Computed values

We ran GGA-PBE on NaSbN2 (space group R-3m) and found that its harmonic average of the effective mass of holes over crystal directions is 1.794 m0.
We ran LDA on zinc blende BAs and found that its harmonic average of the effective mass of holes over crystal directions is 0.234 m0.
When ZrGeSi2O8 (space group C2/m) (P = 8 GPa) is calculated with MS2, the harmonic average of the effective mass of holes over crystal directions is 1.472 m0.
We ran PBEsol+D3 on ordered LaB2O4Br0.5Cl0.5 (space group P1) and found that its harmonic average of the effective mass of holes over crystal directions is 1.971 m0 and its E_mix (ref. LaB2O4Cl and LaB2O4Br, both P-1) is 1.147 meV atom⁻¹.
We ran GGA-PBEsol on Sr2TiZrO6 (space group P4/mmm) (remark: doubtful) and found that its harmonic average of the effective mass of holes over crystal directions is 1.264 m0.
We ran r²SCAN on SrMg2N2 (space group P-3m1) (same cell size and shape as CaMg2N2) and found that its harmonic average of the effective mass of holes over crystal directions is 0.532 m0.
When ordered Hg0.5Zn0.5S (space group P3m1) is calculated with GGA-PBEsol, the harmonic average of the effective mass of holes over crystal directions is 0.171 m0, the Voigt–Reuss–Hill shear modulus is 22.31 GPa, the Hill-averaged Young's modulus is 60.19 GPa, the elastic stiffness c11 is 91.12 GPa and the elastic stiffness c12 is 50.81 GPa.
We ran GFN1-xTB (tight binding) on ordered CuCl0.25I0.75 (space group Cm) and found that its harmonic average of the effective mass of holes over crystal directions is 1.166 m0.
When ordered RbBSe2.25S0.75 (space group P1) is calculated with r²SCAN, the harmonic average of the effective mass of holes over crystal directions is 1.242 m0 and the E_mix (ref. RbBSe3 and RbBS3, both P21/c) is 1.478 meV atom⁻¹.
We ran GLLB-SC on calcite-type ZnCO3 and found that its harmonic average of the effective mass of holes over crystal directions is 1.830 m0.
We ran WC on zinc blende ZnS (biaxially strained by -3% in the (001) plane) and found that its harmonic average of the effective mass of holes over crystal directions is 0.357 m0. In the lab, unstrained ZnS (zincblende, F-43m) shows a hole mass of 0.59 m_e (300 K).
We ran r²SCAN on wurtzite CdS (P = 1.5 GPa) and found that its harmonic average of the effective mass of holes over crystal directions is 0.383 m0. Experimentally, CdS (wurtzite, P63mc) at ambient pressure has a hole mass of 0.8 m_e.
When Ga2AlAs3 (space group I-4m2) (+2.25% axial strain in the [100] direction) is calculated with GGA-PBEsol, the harmonic average of the effective mass of holes over crystal directions is 0.112 m0, the E_strained − E_unstrained is 3.705 meV atom⁻¹ and the uniaxial stress σ (positive in tension) is 2.307 GPa.
We ran GGA-PBEsol on fluorite CaF2 and found that its harmonic average of the effective mass of holes over crystal directions is 1.901 m0, its Voigt–Reuss–Hill shear modulus is 42.11 GPa, its Hill-averaged Young's modulus is 108.8 GPa, its elastic stiffness c11 is 166.0 GPa and its elastic stiffness c12 is 48.18 GPa. Experiment gives it a shear modulus of 42.58 GPa (fluorite, 298 K, Hill average of single-crystal constants, pulse ultrasonic), a Young's modulus of 110 GPa, a C11 of 164.4 GPa (cubic, single crystal, 298 K) and a C12 of 46 GPa (293 K).
When stishovite (SiO2) (space group P42/mnm) (at 4 GPa) is calculated with GGA-PBE, the harmonic average of the effective mass of holes over crystal directions is 1.265 m0.
We ran LDA on GeC (space group R-3m) (+2% axial strain in the [1-100] direction) and found that its harmonic average of the effective mass of holes over crystal directions is 0.308 m0.